DFT results

Q: What does hybrid DFT (HSE06) give for CsLuO₂ [I4̄2d, tetragonal]?
A: The calculated energy gap is 4.6 eV.

Q: What does PBEsol+DMFT at 600 K, paramagnetic give for CrVO₃ [R3c, rhombohedral] (double counting: following, kelvin: 600)?
A: The E_g (DMFT, paramagnetic) is 0.8 eV, the maximum single-axis long-lived local moment of the paramagnetic phase from DMFT is 2.9 μB and the largest DMFT instantaneous on-site magnetic moment (z component) is 3.02 μB.

Q: What does HSE06+D3 give for AgScTe₂ [P3m1, trigonal]?
A: The heat of formation is -0.9 eV per atom.

Q: What does DFT (r2SCAN) give for alpha-NaFeO2-type KBiSe₂ (temperature: 300, doping: 20)?
A: The n-type N_v*K* at room temperature and a carrier density of 10²⁰ cm⁻³ is 1.5, the best-to-worst-axis S²σ ratio at room temperature, at the electron concentration that maximises the best-axis S²σ is 18.3, the complexity factor N_v*K* at a hole doping level of 10²⁰ cm⁻³ and T = 300 K is 11.4 and the thermoelectric power factor (PF) anisotropy ratio, best/worst axis, with hole doping optimised for the best axis (T = 300 K) is 20.7.

Q: What does GFN1-xTB (tight binding) give for hexagonal close-packed titanium?
A: The mean atomic volume is 18 A^3/atom.
Measurements on it find a volume of 17.66 Å³/atom (diffraction).

Q: What does DFT (PBEsol) give for aluminum [Fm3̄m, cubic]?
A: The unit-cell parameter a is 4.014 Å, the crystal density is 2.772 g/cm3, the average nearest-neighbor distance ⟨d_NN⟩ is 2.838 Å, the minimum first-shell coordination distance d_min of Al is 2.838 Å and the longest Al bond length in the first coordination shell is 2.838 Å.
As measured, it has a = 4.032 Å (extrapolated to 0 K) and a density of 2.7 g/cm³ (cast).

Q: What does PBE+D3(BJ) give for berndtite (tin disulfide) [P3̄m1, trigonal] (ε_biax = +0.5% in the (0001) plane)?
A: The mean atomic volume is 23 A^3/atom.

Q: What does DFT (r2SCAN) give for LiSr₂Be(B₂O₅)(BO₃) [P2₁/c, monoclinic]?
A: The heat of formation is -2.9 eV per atom.

Task: estimate the DFT-LDA result for NiAgCu₂ [P4/mmm, tetragonal].
Answer: softest optical mode frequency at q = 0 (negative if unstable) 135.3 cm-1

Q: What does r²SCAN+rVV10 give for chromium(III) sulfide [C2/m, monoclinic]?
A: The electron density-of-states effective mass is 2.11 m_e, the electron effective mass in the lightest direction is 0.16 m_e, the largest principal value of the conduction-band effective mass tensor is 19.46 m_e, the energy separation to the next conduction band at the CBM is 0.73 eV, the valence-band DOS effective mass is 1.58 m_e and the minimum eigenvalue of the hole effective-mass tensor is 0.68 m_e.

Task: estimate the r²SCAN+rVV10 result for Ba₃GeSe [R3c, rhombohedral].
Answer: mean atomic volume 44 A^3/atom

Task: estimate the DFT (r2SCAN) result for MgGaGe [P4/nmm, tetragonal].
Answer: heat of formation 0.0 eV per atom